First-principles data

formula  space group  case  method  remark  result  measured
Y₂CuZn₄Ga₃  P-4m2  -  HSE06  without LO-TO splitting  highest zone-center phonon frequency 252 cm⁻¹  -
C15 LaOs₂  Fd-3m  -  LDA+SOC  -  calculated band gap 0.00 eV  band gap 0 eV (C15, a metal, no gap)
Pd₃ZnSb₈  R-3  -  r2SCAN  -  permittivity at 633 nm (ε1) 1.3; permittivity at 633 nm (ε2) 33  -
CaV4O8  C2/m  -  r2SCAN+U  -  states at the Fermi level 0.22 per eV per atom  -
HfS₂  Fd-3m  chlorine at the sulfur position (ClS), under the most favorable growth conditions for the defect  r2SCAN with HSE06 band edges  Its formation energy is below zero at every Fermi level, so either the crystal takes up this defect in bulk, or a competing phase that would limit it isn't listed  formation energy with Fermi level at valence band top (charge +1) -1.59 eV; formation energy with Fermi level at valence band top (charge 0) -0.16 eV  -
junction between AlGaN (Al fraction 0.4375) and AlGaN (Al fraction 0.875) on a (0001) GaN substrate  -  -  HSE06 with spin–orbit coupling  this method failed a lab check: barrier for holes  hole barrier from the first layer into the second 0.190 eV  -
La2PtGa3  Fmmm  -  r2SCAN  -  states at the Fermi level per eV per atom of its element (La 5d) 1.02; states at the Fermi level per eV per atom of its element (La 4f) 0.12; states at the Fermi level per eV per atom of its element (Pt 5d) 0.37; states at the Fermi level per eV per atom of its element (Ga 4s) 0.024; states at the Fermi level per eV per atom of its element (Ga 4p) 0.66  -
LaZrNbN₃  P2₁/m  -  r2SCAN  -  unscreened plasma energy of free electrons 2.62 eV; least unscreened plasma energy over polarisations 1.78 eV; lowest plasmon 13.72 eV; sunlight absorbed by an opaque piece 59 %; daylight through a 10 nm film 42 %; width of hyperbolic range 0.00 eV  -
CaGdAl₃O₇  P2₁  -  r2SCAN  -  mean Bader basin volume (Ca) 12.7 Å³; mean Bader basin volume (Gd) 14.7 Å³; mean Bader basin volume (Al) 3.4 Å³; mean Bader basin volume (O) 16.1 Å³  -
Cs₂ThNi₆P₆  I4/mmm  -  r2SCAN  -  volume 19.1 Å³ per atom  -
K2NiF4-type Sr₂RuO₄  -  -  PBEsol  -  lattice constant a 3.829 Å; lattice constant c 12.686 Å  a = 3.87, c = 12.74 Å (K2NiF4 type)
MgV₄O₄(PO₄)₄  P-1  -  r2SCAN+U  -  other spins edge below the valence band top 0.81 eV; other spins edge above the conduction band bottom 0.15 eV  -
P-3m1 La2O3(01-11) on P4/nmm WO3(001)  -  -  r2SCAN+rVV10 with HSE06 band edges  -  valence offset (film less substrate) 1.13 eV; conduction offset (film less substrate) 4.74 eV  -
CaFe2O4-type NaTi₂O₄  -  -  r2SCAN+U  -  mean Bader basin volume (Na) 7.5 Å³; mean Bader basin volume (Ti) 7.4 Å³; mean Bader basin volume (O) 12.8 Å³  -
CsGeI₃(11-20)/As₂Se₃(010) stack  -  -  r2SCAN+rVV10  -  work of separation 0.18 J/m²; shortest distance across 3.54 Å; interface dipole -0.02 eV  -
BiTeSe  C2/m  mobile electrons  HSE06 with spin–orbit coupling  -  highest power factor over relaxation time (300 K) 13 ×10¹⁰ W/(m K² s); highest power factor over relaxation time (600 K) 30 ×10¹⁰ W/(m K² s); highest power factor over relaxation time (900 K) 44 ×10¹⁰ W/(m K² s)  -
ordered Hf₀.₅Ti₀.₅C  R-3m  pH: 7  a Pourbaix diagram (r2SCAN, with tabulated energies of ions and oxides)  -  driving force to decompose in water at pH 7 and 1.23 V 6.34 eV per atom; share of its atoms other than O and H that dissolve or leave as gas at pH 7 and 1.23 V 50 %; volume of the solids with oxygen that it turns into at pH 7 and 1.23 V, over its own 1.5  -
KTaO₃(100)/ZnSe(100) stack, coincidence cell 2  -  -  r2SCAN+rVV10  -  work of separation 1.05 J/m²; shortest distance across 1.86 Å; interface dipole -2.71 eV  -
CaLa2PbO6  R-3  -  PBEsol  -  hole mass (harmonic mean over directions) 1.261 m_e; median energy of the optical transitions 7.129 eV  -
amorphous C86Si14 at 2.275 g/cm³  -  -  r2SCAN+rVV10  a learned potential made the glass  Young's modulus 202.622 GPa; mean coordination 3.236; mean bond length 1.591 Å; formation energy 0.536 eV/atom; pressure -0.024 GPa  -
BaAgP  P-6m2  -  r2SCAN+rVV10 shifted to the HSE06 gap  -  refractive index at 589 nm (across c) 4.27; refractive index at 589 nm (along c) 3.43  -
Cu3(TeO3)2F2  C2/m  -  r2SCAN+rVV10  -  volume 14.4 Å³ per atom  -
PdRuF₆  R-3  -  r2SCAN  -  distance to the next valence band of its spin 0.67 eV  -
K₂CaPbBr₆  P2₁/c  -  r2SCAN+rVV10  -  formation energy -1.81 eV per atom  -
Ca₂RuZn₆  P-3m1  -  SevenNet-l3i5 (machine-learned potential)  -  lowest optical phonon at the zone centre (negative if imaginary) 80.35 cm⁻¹  -
MoCo₅Ga₄  P4/mmm  -  r2SCAN  -  magnetisation 0.005 T; spin polarisation at Fermi level 3 %  -
Ca₃Pd₂Pt₇  R-3m  -  r2SCAN  -  absorption of a small sphere in water (400 to 700 nm) 18 μm²/μm³; absorption of a small sphere in water (700 to 1350 nm) 4.0 μm²/μm³  -
Fe₀.₅In₀.₅PO₄  Cmcm  statistically disordered mixed crystal  r2SCAN+U  -  formation energy -2.27 eV per atom  -
CdSiAsP  I2₁2₁2₁  niobium at the silicon position (NbSi)  HSE06  -  transition level above valence band (+1/0) 0.60 eV; transition level below conduction band (+1/0) 1.24 eV; transition level above valence band (0/-1) 1.44 eV; transition level below conduction band (0/-1) 0.41 eV  -
La12Co6Pt  Im-3  -  r2SCAN  -  largest spin moment within a sphere 1.06 μB  -
TmAgSi  P-62m  -  r2SCAN with spin–orbit coupling  The undoped crystal's own electrons and holes change the coefficient by 10 μV/K or more up to 10²¹ per cm³ at 300 K, up to 10²¹ at 600 K and up to 10²¹ at 900 K, and the second set's often at heavier doping and lower temperature too. Those values, of which some even have their sign reversed, hang on the overlap, and on giving electrons and holes the same relaxation time. r2SCAN can close a real gap. In the DFT code and without spin-orbit coupling, HSE06 gives these bands no gap  undoped Seebeck coefficient with scattering by density of states (300 K) -24 μV/K; undoped Seebeck coefficient with scattering by density of states (600 K) -32 μV/K; undoped Seebeck coefficient with scattering by density of states (900 K) -31 μV/K  -
Bi2NiTcO6  P21/c  -  r2SCAN+U  -  electrons per atom (filled shells, Tc 4d) 4.8; band centre from the valence band top (filled shells, Tc 4d) -3.59 eV; electrons per atom (filled shells, O 2p) 5.0; band centre from the valence band top (filled shells, O 2p) -4.07 eV  -